## Ca2Au2Bi (space group No. 127)
r²SCAN+rVV10 results
bandwidth of hyperbolic dispersion: 0.00 eV
absorptive part ε_2 of the interband dielectric function averaged from 800 to 2500 nm: 17

## a-Ga0.23La0.22Te0.55O1.775
r²SCAN+rVV10 results
remark: a learned potential made the glass
harmonic specific heat at 100 K: 0.187 J g⁻¹ K⁻¹
harmonic specific heat at 150 K: 0.257 J g⁻¹ K⁻¹
harmonic specific heat at 200 K: 0.308 J g⁻¹ K⁻¹
harmonic specific heat at 250 K: 0.346 J g⁻¹ K⁻¹
harmonic specific heat at 300 K: 0.374 J g⁻¹ K⁻¹
harmonic specific heat at 400 K: 0.410 J g⁻¹ K⁻¹

## C6H12N2NiO6(100) (space group No. 4), terminated by H (out of CH2), with half a layer of H, OH (out of COH), C (out of COH), half a layer of H, CH (out of CH2), C, H and N beneath, from the bulk band edges
r²SCAN+U+rVV10 results
surface ionization potential (IP): 5.5 eV

## Li2AuGe (space group No. 216)
optB88-vdW results
average volume per atom: 15 Å³/atom
measured: volume = 14.68 Å³/atom (diffraction)

## lithium yttrium borohydride (space group No. 111)
r²SCAN and r²SCAN+rVV10 results
maximum polar-mode LO frequency ω_LO: 2579 1/cm

## zinc perrhenate (space group No. 164), free holes
r²SCAN with spin–orbit coupling results
maximum PF/τ at 300 K: 25 ×10¹⁰ W/(m K² s)
maximum PF/τ at 600 K: 34 ×10¹⁰ W/(m K² s)
maximum PF/τ at 900 K: 33 ×10¹⁰ W/(m K² s)

## CsRbOs2O8 (space group C2/m)
r²SCAN+rVV10 results
Curie–Weiss θ: 2.7 K

## VCoSi/InAlP2(001)
r²SCAN with HSE06 band edges results
remark: this method failed its lab check
n-SBH: 1.11 eV
p-SBH: 1.12 eV

## rubidium dihydrogen phosphate (space group No. 122)
revPBE results
theoretical energy band gap: 5.4 eV

## In4As3P (space group No. 215), H_i
hybrid DFT (HSE06) results
E(+/0) - E_VBM: 0.65 eV
E_CBM - E(+/0): 0.00 eV

## BeS(110)/Bi2O2Se(103) interface
r²SCAN+rVV10 results
interface separation energy: 0.63 J/m^2
minimum atom–atom distance between film and substrate: 1.55 Å
interface dipole barrier: 1.24 eV

## SrIr (space group P63/mmc)
DFT (r2SCAN) results
imaginary part of the dielectric constant due to interband transitions at 3 eV: 4.8
imaginary part of the dielectric constant due to interband transitions at 5 eV: 6.7

## monoclinic zirconia, (Hf_Zr–La_Zr) defect complex
PBE0 results
remark: the host may rearrange around Hf_Zr–La_Zr(+1)
E(2+/+) - E_VBM: 0.66 eV
E(+/0) - E_VBM: 0.72 eV

## CdS2O6F2 (space group P-3)
r²SCAN with spin–orbit coupling results
hole-band spin splitting: 0.00 meV
linear-in-k valence-band spin-splitting parameter: 0.00 eV Å
SOC-induced conduction-band spin splitting: 0.00 meV
SOC-induced spin-splitting parameter α (conduction band): 0.00 eV Å

## CuAlTe2(110)/InP(110) heterostructure
r²SCAN+rVV10 with HSE06 band edges results
valence-band edge of CuAlTe2 above that of InP: 0.41 eV

## Cu2In2O5 (space group Pna21)
DFT (r2SCAN) results
mass-specific heat capacity at 300 K: 0.414 J g⁻¹ K⁻¹

## Tl3Cr2PuSe6 (space group No. 12)
r²SCAN+rVV10 results
per-atom electron population of the occupied Pu(5f) states: 5.4
centroid of the occupied Pu 5f PDOS (E_F = 0): -0.80 eV
per-atom electron population of the occupied Se(4p) states: 4.5
centroid of the occupied Se 4p PDOS (E_F = 0): -3.11 eV

## a-As0.1Sb0.53Te0.3S0.07
r²SCAN with HSE06's shift results
remark: a learned potential made the glass; this method failed a lab check: Tauc gap, between like materials
theoretical Tauc bandgap E_g: 0.424 eV

## Sc6C2I11 (space group No. 2)
r²SCAN+rVV10 results
energy above the ground-state hull: 0.0 meV atom⁻¹
cohesive energy E_c: 4.30 eV atom⁻¹
theoretical density: 4.78 g/cm3
formation energy per atom including spin-orbit coupling: -1.298 eV atom⁻¹

## C12H10ClNO2Ru (space group No. 2)
r²SCAN+rVV10 results
elastic constant C24: -4.5 GPa
elastic constant C25: -1.1 GPa
elastic constant C26: 5.3 GPa
elastic constant C34: 0.0 GPa
elastic constant C35: 4.6 GPa
elastic constant C36: -0.8 GPa

## CoC2N2S2 (space group No. 12), at a pressure of 0.5 GPa
DFT (LDA) results
magnetic moment: 0.1 Bohr magnetons per atom

## CoNi5 (space group No. 10)
DFT-PBEsol results
average volume per atom: 10 Å³/atom

## YNi4Ga (space group No. 65)
DFT-PBEsol results
lowest Γ-point phonon frequency excluding acoustic modes (imaginary reported as negative): 110.2 1/cm
EPC constant λ: 0.165
electronic mean free path ℓ at 300 K: 11.94 nm

## alpha-NaFeO2 (space group R-3m), at 300 K
r²SCAN+U results
cutoff frequency for 50% of the phonon heat transport in 100 nm grains: 148 1/cm
cutoff frequency for 90% of the phonon heat transport in 100 nm grains: 278 1/cm

## YPt4Zn2Al (space group No. 166)
DFT (r2SCAN) results
elastic constant C11: 246 GPa
elastic constant C12: 138 GPa
elastic constant C13: 112 GPa
elastic constant C33: 126 GPa
elastic constant C44: 32.7 GPa
elastic constant C14: -17.2 GPa

## La2MgRh3Ga4 (space group No. 115)
DFT (r2SCAN) results
modulus of rigidity: 16.3 GPa
Young modulus: 46.5 GPa
lateral contraction ratio ν: 0.42
theoretical density: 7.55 g/cm3
incompressibility K: 100 GPa
universal anisotropy: 5.7

## ZrCu2Zn20 (space group No. 227)
DFT (r2SCAN) results
theoretical energy band gap: 0.0 eV

## moganite (silica), P_Si, on the 8f position with (x, y, z) = (0.17, 0.25, 0.15)
r²SCAN with HSE06 band edges results
E(+/-) - E_VBM: 6.07 eV
E_CBM - E(+/-): 1.70 eV

## TaCo2Ru (space group No. 123)
DFT (r2SCAN) results
absorptive part ε_2 of the interband dielectric function averaged from 800 to 2500 nm: 36

## PbRuTeO6 (space group No. 149)
hybrid DFT (HSE06) results
theoretical minimum direct band gap: 1.99 eV

## Hf3AuN (space group No. 63)
DFT (r2SCAN) results
average Bader volume per Hf atom: 14.9 Å³
average Bader volume per Au atom: 27.4 Å³
average Bader volume per N atom: 12.2 Å³

## RuO2(100) contact on cubic ZnS(110)
r²SCAN+rVV10 with HSE06 band edges results
remark: this method failed a lab check: a barrier's change between two metals on one substrate
n-SBH: 2.22 eV
p-SBH: 1.19 eV